| Compound | Space group | Method | Remark | Bulk-to-shear modulus ratio | Longitudinal wave velocity [km/s] | Transverse acoustic velocity [km/s] | Debye velocity [km/s] | Debye temp. [K] | Minimal lattice thermal conductivity (k$_{min}$) [W/m·K] | observed |
|---|---|---|---|---|---|---|---|---|---|---|
| Ti4CoN2 | Cmcm | DFT-r2SCAN | metallic, and in good metals electrons carry most of the heat | 1.56 | 8.41 | 4.95 | 5.49 | 719 | 2.0 | - |
| Nb$_{5}$W | Cmmm | DFT-r2SCAN | metallic, and in good metals electrons carry most of the heat | 6.52 | 4.78 | 1.70 | 1.94 | 222 | 0.67 | - |
| CaAuAl$_{4}$Ge$_{2}$ | R$\bar{3}$m | DFT-r2SCAN | metallic, and in good metals electrons carry most of the heat | 1.62 | 5.26 | 3.06 | 3.40 | 371 | 0.85 | - |
| HfVF6 | Fm-3m | r²SCAN+U | - | 2.34 | 5.56 | 2.90 | 3.24 | 376 | 0.96 | - |
| Zr$_{2}$Ni$_{9}$Sn | P4/mmm | DFT-r2SCAN | metallic, and in good metals electrons carry most of the heat | 2.05 | 5.84 | 3.17 | 3.54 | 452 | 1.2 | - |
| Mn$_{2}$IrGe | P4/mmm | DFT-r2SCAN | metallic, and in good metals electrons carry most of the heat | 2.05 | 4.89 | 2.66 | 2.97 | 366 | 0.98 | - |
| Ag2Au3Ga | C2/c | DFT-r2SCAN | metallic, and in good metals electrons carry most of the heat | 5.69 | 3.25 | 1.23 | 1.39 | 160 | 0.47 | - |
| Mg7SiN6 | Ibam | DFT-r2SCAN | - | 1.44 | 9.19 | 5.52 | 6.10 | 809 | 2.2 | - |
| CaMgO$_{2}$ | Pnma | DFT-r2SCAN | - | 1.64 | 8.22 | 4.76 | 5.29 | 692 | 1.9 | - |
| C4H12F10N2Th2 | P21/c | r²SCAN+rVV10 | - | 2.10 | 4.48 | 2.42 | 2.70 | 384 | 1.2 | - |
| MgSnP$_{14}$ | Pnma | DFT-r2SCAN | - | 1.67 | 4.14 | 2.39 | 2.65 | 280 | 0.62 | - |
| Rh$_{4}$Cu | I4/m | DFT-r2SCAN | metallic, and in good metals electrons carry most of the heat | 2.08 | 5.96 | 3.23 | 3.60 | 452 | 1.2 | - |
| SrPd$_{2}$Au | R$\bar{3}$m | DFT-r2SCAN | metallic, and in good metals electrons carry most of the heat | 2.70 | 3.84 | 1.91 | 2.15 | 235 | 0.58 | - |
| AgAl3As2Te2 | P-4m2 | r²SCAN+rVV10 | - | 2.50 | 4.50 | 2.30 | 2.58 | 258 | 0.57 | - |
| CoMnO$_{4}$ | C2/c | r²SCAN+U | - | 1.57 | 6.70 | 3.93 | 4.36 | 592 | 1.7 | - |
| Sc$_{2}$ZrPd$_{4}$Si$_{4}$ | Immm | DFT-r2SCAN | metallic, and in good metals electrons carry most of the heat | 1.88 | 6.27 | 3.50 | 3.89 | 460 | 1.2 | - |
| Nb$_{2}$Au$_{3}$ | I4/mmm | DFT-r2SCAN | metallic, and in good metals electrons carry most of the heat | 3.13 | 4.15 | 1.97 | 2.21 | 254 | 0.67 | - |
| ScHfGe$_{2}$ | Amm2 | DFT-r2SCAN | metallic, and in good metals electrons carry most of the heat | 1.79 | 4.94 | 2.79 | 3.11 | 350 | 0.84 | - |
| Y$_{2}$NiSi$_{3}$ | P6/mmm | DFT-r2SCAN | metallic, and in good metals electrons carry most of the heat | 1.38 | 6.75 | 4.10 | 4.53 | 510 | 1.2 | - |
| Hf2Pd3Zn | P4mm | DFT-r2SCAN | metallic, and in good metals electrons carry most of the heat | 2.83 | 4.39 | 2.15 | 2.42 | 281 | 0.74 | - |
| ScMgRhGa | F$\bar{4}$3m | DFT-r2SCAN | metallic, and in good metals electrons carry most of the heat | 2.64 | 5.13 | 2.58 | 2.89 | 336 | 0.88 | - |
| FeSnSbO$_{6}$ | P4$_{2}$nm | r²SCAN+U | - | 2.03 | 7.38 | 4.02 | 4.48 | 593 | 1.7 | - |
| AgZnAl$_{14}$ | Amm2 | DFT-r2SCAN | metallic, and in good metals electrons carry most of the heat | 2.63 | 6.22 | 3.12 | 3.50 | 414 | 1.1 | - |
| 1T-SnSe$_{2}$ | - | r²SCAN+rVV10 | - | 1.64 | 3.20 | 1.86 | 2.06 | 206 | 0.43 | Debye temperature 180 K (1T, CdI2-type, powder, calorimetric, low-temperature heat capacity) |
| Ti$_{4}$NbN$_{5}$ | C2/m | DFT-r2SCAN | metallic, and in good metals electrons carry most of the heat | 1.60 | 9.56 | 5.58 | 6.19 | 863 | 2.5 | - |
| LaAsO | P2$_{1}$/m | DFT-r2SCAN | metallic, and in good metals electrons carry most of the heat | 2.16 | 3.47 | 1.85 | 2.07 | 225 | 0.53 | - |
| LaCu2SiP | I4mm | DFT-r2SCAN | metallic, and in good metals electrons carry most of the heat | 1.62 | 5.55 | 3.23 | 3.58 | 417 | 1.0 | - |
| Sr8GaAl2 | C2/m | DFT-r2SCAN | metallic, and in good metals electrons carry most of the heat | 1.45 | 3.47 | 2.08 | 2.30 | 201 | 0.37 | - |
| Sn$_{3}$IrS$_{8}$ | C2/m | r²SCAN+rVV10 | metallic, and in good metals electrons carry most of the heat | 1.77 | 4.04 | 2.29 | 2.55 | 275 | 0.63 | - |
| LuTe$_{3}$ | Cmcm | r²SCAN+rVV10 | metallic, and in good metals electrons carry most of the heat | 1.94 | 3.18 | 1.76 | 1.96 | 190 | 0.39 | - |
| SrMn(SeO3)2 | P21/c | r²SCAN+U | - | 1.87 | 3.82 | 2.14 | 2.38 | 281 | 0.71 | - |
| BaIn$_{2}$O$_{4}$ | Pnma | DFT-r2SCAN | - | 2.20 | 5.57 | 2.96 | 3.31 | 407 | 1.1 | - |